Calculated properties

compound  space group  method  bulk modulus B [GPa]  expt.
Pd2O3  C2/m  r²SCAN  182  -
CuS₄SbSn  No. 74  r²SCAN  71  -
WC-type molybdenum monophosphide  -  r²SCAN  230  bulk modulus = 213 GPa (WC-type hexagonal, powder, 300 K, high-pressure synchrotron XRD)
As₂HfZr₂  No. 127  r²SCAN  137  -
cotunnite-type manganese difluoride  No. 62  r2SCAN+U  85  MnF2 (rutile, P42/mnm): bulk modulus = 87.99 GPa (298 K, adiabatic, Hill average from single-crystal elastic constants, resonance)
As₂SSc₄Se  No. 10  r²SCAN  92  -
Mg4IrCu2  R-3m  MACE-MPA-0 (machine-learned potential)  61  -
CuO₂Pt  No. 98  r2SCAN+U  183  -
AgLa₂OP₂  No. 12  MACE-MPA-0 (machine-learned potential)  76  -
Hg₈SeTe₇  No. 25  MACE-MPA-0 (machine-learned potential)  37  -
C₁₁H₁₄Ag₂I₃NS₂  No. 2  r2SCAN+rVV10  13  -
Hf₃O₂S₄  No. 12  r2SCAN+rVV10  80  -
MnSeO₃ (manganese(II) selenite)  No. 62  r2SCAN+U  88  -
La₄S₂SeSi  No. 10  r2SCAN+rVV10  75  -
CuNi₂Zr  No. 59  r²SCAN  171  -
BaH₆Pt  No. 166  r²SCAN  35  -